DFT results

r²SCAN+rVV10 gives ZrBaSe$_{3}$ (Pm-3m, No. 221) a 5p orbital population per Ba atom (occupied states) of 6.0, a normalized first moment of the occupied Ba 5p projected density of states about the VBM of -13.58 eV, a 4d orbital population per Zr atom (occupied states) of 2.8, a 4p orbital population per Se atom (occupied states) of 4.9 and a normalized first moment of the occupied Se 4p projected density of states about the VBM of -2.47 eV.
DFT (r2SCAN) predicts that ZnPdBa (P-6m2, No. 187) has an ε$_{1}$ at 633 nm of -5.9 and an Im(ε) at 633 nm of 15.
rMS-RPBEl gives a neutral Nb-on-Ta antisite (site 1 of 2) in Ta2NbWSi8 (P2/m) (24-atom cell) a near-Fermi-level density of states (DOS, window half-width ≈ 0.4 eV) of 0.263 states/eV per atom.
r²SCAN+rVV10 predicts that MgEuK$_{2}$Sb$_{2}$ (Pmc2$_{1}$, No. 26) has an effective density of states in the valence band at room temperature of 1.7e+20 cm⁻³, a separation of the two highest valence bands in the VBM spin channel of 0.02 eV and an energy spacing ΔE between the α- and β-spin valence-band tops of 0.96 eV.
r²SCAN+rVV10 gives the (001) surface of Hg3BeSe4 (I-42m) an E$_{surf}$ of 0.3 J/m².
r²SCAN+rVV10 predicts that C12H38CuN16O12 (P-1) has a net magnetization of 0.0 μB/atom.
DFT (r2SCAN) gives SrPuO$_{8}$Se$_{2}$ (P-1, No. 2) a net magnetization of 0.2 μB/atom.
DFT-PBEsol gives Au$_{5}$Y (P-62m, No. 189) a lowest q = 0 optical phonon frequency ν$_{opt}$ (minus sign if imaginary) of 45.89 cm⁻¹, a phonon resistivity ρ$_{ph}$ perpendicular to c at room temperature of 31.07 μΩ-cm, a phonon resistivity ρ$_{ph}$ parallel to c at room temperature of 18.64 μΩ-cm, an electron-phonon interaction constant lambda of 0.630 and a mean free path l$_{e}$ of conduction electrons at room temperature of 5.684 nm.
r²SCAN+rVV10 gives C16H18ClNO3 (P21) an E$_{hull}$ of 182 meV/atom, an energy of cohesion of 4.86 eV atom⁻¹ and a density of 1.40 g/cc.
r²SCAN+rVV10 gives melt-quenched amorphous Ag$_{0.2}$Ge$_{0.12}$Si$_{0.11}$S$_{0.57}$ (remark: a learned potential made the glass) a constant-volume specific heat (harmonic approximation, 100 K) of 0.262 J/g·K, a constant-volume specific heat (harmonic approximation, 150 K) of 0.334 J/g·K, a constant-volume specific heat (harmonic approximation, 200 K) of 0.380 J/g·K, a constant-volume specific heat (harmonic approximation, 250 K) of 0.409 J/g·K, a constant-volume specific heat (harmonic approximation, 300 K) of 0.427 J/g·K and a constant-volume specific heat (harmonic approximation, 400 K) of 0.449 J/g·K.
hybrid DFT (HSE06) predicts that SrSi2-type BaSi$_{2}$ (uniaxial strain ∥ [001]: +1.5%) has a theoretical minimum direct band gap of 0.362 eV, a strain energy E$_{s}$ of 1.274 meV/atom and a uniaxial stress σ (positive in tension) of 1.069 GPa. As measured, BaSi2 (Pnma) has a smallest direct gap of 1.39 eV (film, 500 nm, 295 K, direct absorption edge from photocurrent spectrum).
r²SCAN+rVV10 predicts that CdSb$_{2}$ (P4$_{3}$2$_{1}$2, No. 96) has an electric field gradient V$_{zz}$ at Cd of -3.04 ×10²¹ V/m² and an EFG asymmetry parameter η at the Cd site of 0.73.
DFT (r2SCAN) predicts that PdCaBaO$_{3}$ (C2/m, No. 12) has an energy spacing of the two uppermost valence bands of 0.02 eV.
r²SCAN and r²SCAN+rVV10 gives SnZnBaS$_{4}$ (Fdd2, No. 43) (remark: signs depend on the cell's orientation) an electronic contribution to the Pockels coefficient r$_{42}$ of -1.58 pm/V, an electronic contribution to the Pockels coefficient r$_{23}$ of -1.92 pm/V, an electronic contribution to the Pockels coefficient r$_{33}$ of 1.15 pm/V, an electronic contribution to the Pockels coefficient r$_{13}$ of 1.01 pm/V and an electronic contribution to the Pockels coefficient r$_{51}$ of 0.94 pm/V.
DFT (r2SCAN) gives Y4Se3S (Cmmm) an enthalpy of formation of -2.1 eV atom⁻¹.
vdW-DF2 predicts that As substituting for Ti in δ′-Ti2N (I41/amd) (1 in 20) (remark: doubtful: it includes the strain energy of another functional's geometry) has a substitution energy E$_{sub}$ of 3.1 eV.
DFT-PBEsol predicts that Co$_{3}$Hf$_{2}$Si (P6$_{3}$/mmc, No. 194) has a B$_{0}$ of 210 GPa.
r²SCAN+U gives olivine-type CoMgSiO$_{4}$ (T = 300 K) a phonon frequency below which 50% of the heat is carried for a grain size of 100 nm of 106 cm⁻¹ and a phonon frequency below which 90% of the heat is carried for a grain size of 100 nm of 265 cm⁻¹.
DFT (r2SCAN) predicts that Y3Ga9Al2 (Immm) has a R(450 nm) of 64 %, a R(550 nm) of 65 %, a R(633 nm) of 67 % and a R(650 nm) of 68 %.
HSE06+SOC gives the junction between Hg$_{0.625}$Zn$_{0.1875}$Cd$_{0.1875}$S$_{0.125}$Se$_{0.875}$ and Hg$_{0.125}$Cd$_{0.875}$S$_{0.0625}$Se$_{0.875}$Te$_{0.0625}$, coherently strained to (001)-oriented GaSb a barrier height for electrons going from Hg$_{0.625}$Zn$_{0.1875}$Cd$_{0.1875}$S$_{0.125}$Se$_{0.875}$ to Hg$_{0.125}$Cd$_{0.875}$S$_{0.0625}$Se$_{0.875}$Te$_{0.0625}$ of 0.501 eV, a barrier height for holes going from Hg$_{0.625}$Zn$_{0.1875}$Cd$_{0.1875}$S$_{0.125}$Se$_{0.875}$ to Hg$_{0.125}$Cd$_{0.875}$S$_{0.0625}$Se$_{0.875}$Te$_{0.0625}$ of 0.161 eV, a theoretical E$_{g}$(Hg$_{0.625}$Zn$_{0.1875}$Cd$_{0.1875}$S$_{0.125}$Se$_{0.875}$) of 0.429 eV and a theoretical E$_{g}$(Hg$_{0.125}$Cd$_{0.875}$S$_{0.0625}$Se$_{0.875}$Te$_{0.0625}$) of 1.091 eV.
DFT-PBEsol predicts that NiPt$_{6}$Ru (P4/mmm, No. 123) has a polycrystalline transverse sound velocity of 2.320 km s⁻¹ and a θ$_{D}$ from elastic constants of 319.5 K.
DFT (r2SCAN) gives Pd$_{7}$Y$_{3}$Ge$_{2}$ (I4/mmm, No. 139) an ε$_{1}$ at 633 nm of 3.7 and an Im(ε) at 633 nm of 22.
r²SCAN+U gives CeNa$_{2}$KBr$_{6}$ (R3, No. 146) an electron density-of-states effective mass of 40 m_e, a 300 K effective density of conduction-band states N$_{C}$ of 6.3e+21 cm⁻³, a gap to the next-higher conduction band in the same spin channel of 0.00 eV, a spin splitting between the conduction band edges of 0.85 eV, a hole DOS effective mass of 23 m_e and an effective density of states in the valence band at room temperature of 2.8e+21 cm⁻³.
rVV10 gives Ti$_{2}$NbTe$_{5}$Se (Cm, No. 8) a mean atomic volume of 28 Å³ per atom.
DFT (r2SCAN) gives NaOH (Pbcm, No. 57) an electron density-of-states effective mass of 0.46 m_e, a 300 K effective density of conduction-band states N$_{C}$ of 7.8e+18 cm⁻³, an E$_{CB2}$ − E$_{CB1}$ of 2.61 eV, a m$_{h}$* of 1.9 m_e, a hole DOS effective mass of 2.9 m_e and an effective density of states in the valence band at room temperature of 1.2e+20 cm⁻³.
PET-MAD-S 1.6+D3(BJ) (machine-learned potential) predicts that TiNa$_{3}$F$_{7}$ (R3m, No. 160) has a G$_{Hill}$ of 14.76 GPa, a VRH Young's modulus of 40.19 GPa, a single-crystal elastic constant C11 of 58.85 GPa, a single-crystal elastic constant C12 of 39.98 GPa, a single-crystal elastic constant C13 of 35.21 GPa and a single-crystal elastic constant C33 of 108.6 GPa.
hybrid DFT (HSE06) predicts that NiPdSi$_{4}$ (R-3m, No. 166) has a lowest q = 0 optical phonon frequency ν$_{opt}$ (minus sign if imaginary) of 64.36 cm⁻¹.
DFT (r2SCAN) gives melt-quenched amorphous Ge$_{0.08}$Si$_{0.26}$As$_{0.22}$Se$_{0.44}$ (remark: a learned potential made the glass) a static dielectric constant ε$_{0}$ of 8.003.
DFT (r2SCAN) gives TaMnGaC (P-3m1) a site-resolved magnetic moment (Mn) of 2.42 μB and a site-resolved magnetic moment (Ga) of -0.06 μB.
hybrid DFT (HSE06) predicts that GaPdZnO$_{4}$ (C2/m, No. 12) has a size of the largest magnetic moment inside any palladium atomic sphere of 0.56 μB and a size of the largest magnetic moment inside any oxygen atomic sphere of 0.27 μB.
DFT (r2SCAN) gives TaInCoS$_{3}$ (P2$_{1}$/m, No. 11) an electric field gradient V$_{zz}$ at Co of 3.39 ×10²¹ V/m², an EFG asymmetry parameter η at the Co site of 0.61, a magnitude of the Co quadrupole coupling constant of 34.4 MHz, a highest pure quadrupole resonance frequency of cobalt of 7.09 MHz, an electric field gradient V$_{zz}$ at In of -3.43 ×10²¹ V/m² and an EFG asymmetry parameter η at the In site of 0.95.
DFT (r2SCAN) gives NaInSi2O6 (C2/c) (at 300 K) a phonon frequency below which 50% of the heat is carried for a grain size of 100 nm of 109 cm⁻¹ and a phonon frequency below which 90% of the heat is carried for a grain size of 100 nm of 412 cm⁻¹.